Simulation summary

Compound & Symmetry & Case & Theory & Remark & Result & expt. \\
\hline
monoclinic Ge$_{2}$In$_{2}$O$_{7}$ & - & single Ge ↔ In site swap, charge: 0 & r2SCAN & - & energy to exchange two nearby atoms 2.34 eV & - \\
orthorhombic CuMnS$_{4}$Zr & Imma & neutral manganese on the zirconium site, 28-site supercell, all Δμ = 0 relative to the elemental phases & r2SCAN & - & formation energy 2.99 eV & - \\
LaIrSiP & P4/nmm & - & r2SCAN & - & electrons per atom (filled shells, La 5d) 2.0; electrons per atom (filled shells, La 4f) 0.2; band centre from the Fermi level (filled shells, La 4f) -2.00 eV; electrons per atom (filled shells, Ir 5d) 8.1; band centre from the Fermi level (filled shells, Ir 5d) -3.64 eV; electrons per atom (filled shells, Si 3p) 2.7 & - \\
orthorhombic BrNZn$_{2}$ & Pna2$_{1}$ & - & r2SCAN & - & volume 18.0 Å³ per atom & - \\
tetragonal Al$_{8}$CoFe$_{2}$Mn & P4/mmm & (1+1) SL & PET-OMat-S (machine-learned potential) & - & shear modulus (Hill average) 72.19 GPa; Young's modulus (Hill average) 184.1 GPa; elastic constant C11 176.1 GPa; elastic constant C12 132.2 GPa; elastic constant C13 105.6 GPa; elastic constant C33 188.2 GPa & - \\
monoclinic Cl$_{4}$F$_{2}$TiTl$_{2}$ & C2/m & - & r2SCAN+rVV10 & - & nearest neighbours (Ti–F) 1.83 Å; nearest neighbours (Ti–Cl) 2.37 Å; nearest neighbours (Tl–F) 2.91 Å & - \\
Sc2Zn15Ga2 & R-3m & - & r2SCAN & - & shear modulus 59.2 GPa; Young's modulus 147 GPa; Poisson ratio 0.24; density 6.98 g/cm³; hydrostatic bulk modulus 94.3 GPa; universal anisotropy index 0.07 & - \\
orthorhombic As$_{2}$Rb$_{2}$Si & Ibam & - & r2SCAN with spin–orbit coupling & - & undoped Seebeck coefficient (900 K) -116 μV/K & - \\
orthorhombic AlCo$_{2}$Y$_{2}$ & Immm & - & r2SCAN & - & permittivity at 633 nm (ε1) -1.5; permittivity at 633 nm (ε2) 19 & - \\
CsCl-type CuPd & - & pressurized to 4 GPa & MEAM (force field) & - & volume 12.4 Å³ per atom & CuPd (Pm-3m) at ambient pressure: volume 13.34 Å³/atom (diffraction) \\
MgP2 & Pna21 & - & r2SCAN & - & electrons per atom (filled shells, P 3p) 3.9; band centre from the valence band top (filled shells, P 3p) -2.95 eV & - \\
hexagonal InMgSc & P6$_{3}$/mmc & - & r2SCAN & - & states at the Fermi level 0.20 per eV per atom & - \\
amorphous ZnSnO3 & - & interstitial B, mean over sites & HSE06 & this method failed its lab check; a learned potential made the glass; only 3 of 6 sites gave a value; the carrier often lies away from the defect & transition level above valence band (+3/+1) 2.18 eV; transition level below conduction band (+3/+1) 0.35 eV & - \\
tetragonal P$_{2}$Pd$_{2}$Sr & P4/mmm & - & HSE06 & - & calculated band gap 0.00 eV & P2Pd2Sr (I4/mmm): band gap 0 eV (a metal, no gap) \\
amorphous B$_{0.182}$C$_{0.818}$:H (45 at.% H, mass density 2.194 g cm⁻³) & - & - & r2SCAN+rVV10 & a learned potential made the glass; the glass is under strong stress & harmonic heat capacity (500 K) 1.75 J/(g K); harmonic heat capacity (600 K) 2.04 J/(g K) & - \\
Hf2Pt9Cu & P4/mmm & - & r2SCAN & - & unscreened plasma energy of free electrons 4.09 eV; least unscreened plasma energy over polarisations 3.52 eV; sunlight absorbed by an opaque piece 41 %; daylight through a 10 nm film 12 %; width of hyperbolic range 0.00 eV; mean interband ε2 from 800 to 2500 nm 29 & - \\
Y3MgRhIr2Zn2 & Amm2 & - & r2SCAN & - & colour CIELAB (L*) 79; colour CIELAB (a*) 1; colour CIELAB (b*) -2; colour CIELAB (C*) 2 & - \\
monoclinic zirconium trisulfide (001)/rhombohedral indium monoselenide (0001) & - & - & r2SCAN+rVV10 with HSE06 band edges & - & valence offset (film less substrate) -0.825 eV; conduction offset (film less substrate) 0.0176 eV & - \\
TiFeN & P4/nmm & spins up-up-down-down & sX-LDA & - & magnetic moment 0.00 μB per atom & - \\
monoclinic ordered VSi$_{0.5}$Ge$_{0.5}$ & P2$_{1}$ & - & LDA & doubtful: it includes the strain energy of another functional's geometry & formation energy -0.40 eV per atom & - \\
tetragonal Fe$_{5}$Ga$_{2}$Si & I4/mmm & (001) plane strained biaxially by +1.5% & PBEsol & - & strain normal to the (001) plane -1.471 % & - \\
tetragonal Ba$_{4}$Bi$_{2}$Pb & I-42d & - & r2SCAN & - & largest atomic moment 0.66 μB; magnetisation 0.00 T; size of the spin polarisation at Fermi level 0.00 %; lead of parallel spins over the best other order -16 meV per magnetic atom & - \\
monoclinic ordered Hg$_{0.25}$Cd$_{0.75}$Se$_{0.25}$Te$_{0.75}$ & Cm & - & HSE06 & - & formation energy -0.54 eV per atom & - \\
monoclinic AlBN$_{2}$ & Cm & (100) plane strained biaxially by -0.5% & rev-vdW-DF2 & - & energy relative to the unstrained cell 0.806 meV/atom; mean in-plane stress, positive in tension -2.726 GPa & - \\